Computed values

HSE predicts that K3Au3Bi2 (space group R-3m) has a calculated min. direct gap of 1.22 eV. r²SCAN gives LiBS2 (space group I-42d) a mass density of 2.30 g/cm3 and a cohesive energy of 4.34 eV per atom. PET-OMat-S (machine-learned potential) predicts that a LaPt2Si2(100) slab (space group P4/nmm) (8.6 Å slab) has a surface energy γ of 1.08 J m-2. LDA predicts that Ta2Si2CN4 (space group P-3m1) has a cell volume per atom of 10.4 Å³/atom. r²SCAN+rVV10 with independent particles and HSE06's gap, where absorption reaches 1 per μm predicts that KBeB3C2 (space group P212121) (remark: 0.87 eV above the gap) has a photon energy at which the absorption coefficient reaches 1 μm⁻¹ of 2.48 eV. PBE+D3(BJ) gives a two-dimensional structure of ZrMo2O8 (space group P-3m1) (3-layer) a cleaving energy of 0.46 J m-2. r²SCAN gives Na2Li16Sb (space group P-3m1) a cell volume per atom of 21.9 Å³/atom. GGA-PBE gives SrMoO4 (space group I41/amd) a net magnetization of 0.00 μB/atom. r²SCAN+rVV10 gives TiTeI (space group P21/m) (remark: the magnetic order is undecided) a ferromagnetic stabilization energy relative to the lowest competing magnetic order of 3.8 meV per magnetic atom. GGA-PBEsol predicts that LiAgBi (space group P-6m2) has a formation enthalpy of -0.18 eV per atom. GGA-PBEsol gives MgCu2-type ZrV2 (+2.4% isotropic strain within the (001) plane) a lowest q = 0 optical phonon frequency ν_opt (minus sign if imaginary) of 92.21 cm-1. PET-OMAD-S (machine-learned potential) predicts that AlWCAs (space group P3m1) has a lowest q = 0 optical phonon frequency ν_opt (minus sign if imaginary) of 82.87 cm-1. PET-OMAD predicts that ZrOsSb (space group F-43m) has a thermal pressure coefficient at room temperature from a machine-learning potential of 3.82 MPa/K. GGA-PBEsol gives zinc-blende BeSe (space group F-43m) (remark: without LO-TO splitting) a highest-frequency Γ mode without LO–TO splitting of 510 cm-1. Experiment gives BeSe (F-43m) a highest zone-centre phonon of 501 cm⁻¹ (film, Raman scattering). GGA-PBEsol predicts that Mo3Ni (space group Pm-3m) has a unit-cell parameter a of 3.830 angstrom, a mass density of 10.25 g/cm3 and an average distance from each atom to its closest neighbor of 2.708 angstrom. HSE gives Na3LuF6 (space group R3) a calculated min. direct gap of 8.69 eV. r²SCAN+rVV10 predicts that Ge3O4F4 (space group P2/m) has a cell volume per atom of 10.3 Å³/atom. HSE predicts that Hg2SnSe4 (space group I-4) has a calculated energy gap of 1.04 eV. PET-OMAD-S (machine-learned potential) gives chalcopyrite CdSiAs2 (space group I-42d) a B_0 of 65 GPa. MACE-MPA-0 (machine-learned potential) gives a Be_Al center in ordered Ga0.75Al0.25Sb0.5As0.5 (space group P-4m2) (substitution level 1/4) a substitution energy of 0.50 eV. HSE gives CuMnSI (space group Cc) a formation enthalpy of -0.73 eV per atom. PET-OMAD-S (machine-learned potential) gives In4Sb3P (space group P-43m) a cell volume per atom of 32.1 Å³/atom. r²SCAN gives Mg2CdBi2 (space group R3m) a calculated energy gap of 0.00 eV. PET-OMAD-S (machine-learned potential) predicts that zinc-blende AlP (space group F-43m) (+2% uniaxial strain along [001], other dimensions held) has an energy relative to the unstrained structure of 3.129 meV per atom and a uniaxial stress (tension positive) of 2.414 GPa. GGA-PBE predicts that KEuGeS4 (space group P21) has a mass density of 3.40 g/cm3, an energy above the convex hull of competing phases of 29 meV per atom, a cohesive energy of 3.81 eV per atom and a density of states at the Fermi level of 0.78 per eV per atom. In the lab, KEuGeS4 (monoclinic) shows a density of 3.671 g/cm³ (167 K, calculated from X-ray cell). rev-vdW-DF2 gives a sheet of ZnCl2 (space group R-3m) (4 layers) a cleaving energy of 0.22 J m-2. r²SCAN+rVV10 gives RaZrS3 (space group Pnma) a cell volume per atom of 25.5 Å³/atom. r²SCAN gives SiGeAs2O (space group P21) a mass density of 4.219 g/cm3, an average distance from each atom to its closest neighbor of 1.971 angstrom, a unit-cell parameter a of 6.118 angstrom, a lattice parameter b of 6.159 angstrom, a c-axis length of 6.263 angstrom and a lattice angle β of the conventional cell of 117.2 °. r²SCAN gives ZrPtBe2 (space group Fm-3m) a cell volume per atom of 13.0 Å³/atom. r²SCAN+rVV10 predicts that Pt3ZrTi2S12 (space group P-31m) has a mass density of 5.40 g/cm3 and a cohesive energy of 4.97 eV per atom. r²SCAN predicts that CdCo2O4 (space group Fd-3m) has a formation enthalpy of -1.32 eV per atom. r²SCAN+rVV10 predicts that MgCd2S3 (space group Immm) has a B_0 of 84 GPa.